1. β-Si3N4, aluminum substitutional on silicon adjacent to a magnesium substitutional on silicon: DFT-HSE06 (remark: the host may rearrange around Al_Si–Mg_Si(+1)) complex binding energy (> 0 is attractive) for Al(Si)^0 + Mg(Si)^0 + h⁺ → (Al(Si)–Mg(Si))^1+ 0.49 eV
2. junction between MgTe and CdMgTe (Cd fraction 0.4375), (110) orientation, at the in-plane lattice constant of Cd0.125Mg0.875Te: HSE06 with spin–orbit coupling electron barrier from MgTe into Cd0.4375Mg0.5625Te -0.467 eV, hole barrier from MgTe into Cd0.4375Mg0.5625Te -0.345 eV, calculated band gap Eg of MgTe 2.993 eV, calculated band gap Eg of Cd0.4375Mg0.5625Te 2.181 eV
3. In2 N2 Ta1 Ti3(0001) slab in P3m1, #156: DFT-r2SCAN surface energy γ 1.85 J/m2
4. Hf1 Sc1 in P-6m2, #187: DFT-r2SCAN m(Sc) 0.11 μ_B
5. C4H4Br2 in P-1, on the lattice of C4H4I2: G0W0+BSE binding energy of the first direct exciton 1.221 eV, energy of the first bright exciton 4.822 eV, real part of the complex refractive index at 589 nm with excitonic effects 1.709
6. Co1 Cr1 N2 in I-42d, #122: DFT-r2SCAN shear modulus G 58.6 GPa, Young's modulus 160 GPa, negative ratio of transverse to axial strain 0.36, theoretical density 5.56 g/cm3, hydrostatic bulk modulus 193 GPa, elastic anisotropy (universal index) 0.66
7. Ba1 Bi2 O6 in Fddd, #70: r2SCAN with spin–orbit coupling a-axis electrical conductivity per relaxation time σ/τ of the undoped material at 900 K 0.00035 ×10¹⁸ per Ω m s, σbb/τ at zero doping and T = 900 K 0.00035 ×10¹⁸ per Ω m s, conductivity-to-relaxation-time ratio (undoped, c direction, 900 K) 0.00040 ×10¹⁸ per Ω m s
8. Br2 Ho1 Se2 Y1 in Pmm2, #25: r2SCAN+rVV10 shifted to the HSE06 gap (remark: 4f levels left out) lowest photon energy with direct absorption coefficient α_dir ≥ 1 μm⁻¹ 3.82 eV, calculated optical absorption onset relative to Eg 0.63 eV, lowest photon energy with direct absorption coefficient α_dir ≥ 10 μm⁻¹ 3.92 eV, α_direct at λ = 589 nm 0.00 per μm, limiting efficiency of a 0.5-micrometre-thick solar cell based on the direct absorption spectrum 0.4 %
9. Mn3 Pt1 in Pmmn, #59: DFT-r2SCAN DOS(EF) 0.31 per eV per atom
10. Ni3 Rh1 in Pm-3m, #221: DFT-r2SCAN decomposition energy (negative if stable) 17 meV atom⁻¹, D(EF) 1.12 per eV per atom
11. Br5 K2 Li1 Zn1 in Cmc21, #36: r2SCAN with spin–orbit coupling energy separation of the spin-split valence bands 0.00 meV, SOC-induced conduction-band spin splitting 0.00 meV, conduction-band spin-splitting coefficient α 0.09 eV Å
12. B3 O12 Pa1 Ta2(111) slab in Fddd, #70: DFT-r2SCAN surface energy γ 0.77 J/m2
13. Ir2P(100) on Ru(0001), lattice match 3: r2SCAN+rVV10 work per unit area to separate the interface into two free surfaces 5.31 J/m2, shortest interatomic distance across the interface 2.57 Å, contact potential difference Φ(Ir2P) − Φ(Ru) 0.163 eV
14. Mg1 Rh4 Sc3 in R-3m, #166: DFT-r2SCAN color coordinate L* 75, CIELAB a* 4, b* 17, colour coordinate C* (CIELAB) 17
15. TiRh3 in Pm-3m, (111) surface, 11.0 Å film: DFT-PBEsol work function Φ 4.79 eV
16. Heusler TiPd2Sn in Fm-3m: PET-MAD-S 1.6 (machine-learned potential) lowest zone-center optical phonon frequency (negative if imaginary) 61.64 cm^-1
17. Cu2 Mg1 S4 Sb1 in I-42m, #121: DFT-r2SCAN Cu–S nearest-neighbor distance 2.31 Å, Mg–S nearest-neighbor distance 2.45 Å, Sb–S nearest-neighbor distance 2.55 Å
18. Ag3Ga2Al4 in P-1: DFT-r2SCAN DOS(EF) 0.31 per eV per atom
19. double perovskite Sr2NiTeO6 in C2/m: DFT-HSE06 calculated VBM–CBM gap 3.82 eV [lab value: optical gap = 3.97 eV (at room temperature, by diffuse reflectance, on a powder)]
20. Ba3Rh6PtB2 in R-3m: DFT-r2SCAN plasma frequency 3.16 eV, RMS Fermi velocity 3.74 ×10⁵ m/s, product of resistivity and mean free path 19.8 ×10⁻¹⁶ Ω m², minimum unscreened plasma frequency 2.99 eV, plasma frequency along the direction where it is highest 3.48 eV, resistivity scaling figure of merit ρλ for the best axis 17.1 ×10⁻¹⁶ Ω m²
21. Bi2 Fe2 O7 in Fd-3m, #227: r2SCAN+U Im ε_inter at ħω = 3 eV 7.2, Im ε_inter at ħω = 5 eV 5.4
22. C2H6N2S in P-1, #2: r2SCAN+rVV10 elastic constant C24 -1.4 GPa, elastic constant C25 -0.9 GPa, elastic constant C26 -1.2 GPa, elastic constant C34 0.6 GPa, elastic constant C35 -2.3 GPa, elastic constant C36 -1.9 GPa
23. Cu2 Hf1 Te3 in C2/m, #12: r2SCAN with spin–orbit coupling (remark: The undoped crystal's own electrons and holes change the coefficient by 10 μV/K or more up to 10¹⁹ per cm³ at 300 K, up to 10¹⁹ at 600 K and up to 10²⁰ at 900 K, and the second set's often at heavier doping and lower temperature too. Those values, of which some even have their sign reversed, hang on the gap, and on giving electrons and holes the same relaxation time. r2SCAN usually makes a gap too narrow. HSE06 gives these bands a gap of 0.41 eV) σ/τ (no doping, third principal direction, T = 300 K) 0.099 ×10¹⁸ per Ω m s, σ/τ (no doping, third principal direction, T = 600 K) 0.63 ×10¹⁸ per Ω m s, σ/τ (no doping, third principal direction, T = 900 K) 1.4 ×10¹⁸ per Ω m s
24. N1 O3 P1 Sr2 in Pnma, #62, chlorine substitutional on oxygen, Wyckoff position 8d at (0.23, 0.53, 0.33): r2SCAN with HSE06 band edges (remark: further charges may be stable) (1+/1-) transition level above the valence band 3.26 eV, (1+/1-) transition level below the conduction band 1.99 eV